- Cu2AlGaO4 [P-3m1], neutral Ga-on-Al antisite, 32-atom cell: PBE+D3(BJ) calculated widest DOS gap near the Fermi level EF 1.143 eV, calculated energy of the lowest unoccupied state relative to the highest occupied state 1.143 eV [lab value: undoped CuAl0.5Ga0.5O2 (alloy, R-3m): band gap = 2.84 eV (optical absorption)]
- W₄PS₅Se₂ [P3m1], two dopants in close proximity: GFN1-xTB (tight binding) calculated widest DOS gap near the Fermi level EF 0.487 eV, calculated energy of the lowest unoccupied state relative to the highest occupied state 0.000 eV
- Cd3SeTe2 [P3m1], neutral Cd vacancy (next to 1 Se and 3 Te), 24-atom cell: BLYP calculated widest DOS gap near the Fermi level EF 0.412 eV, calculated energy of the lowest unoccupied state relative to the highest occupied state 0.000 eV
- wurtzite AlP [P63mc], S substituting for P, 25% S: PBE (remark: doubtful) calculated widest DOS gap near the Fermi level EF 1.105 eV [lab value: undoped AlP (F-43m): band gap = 2.5 eV (300 K)]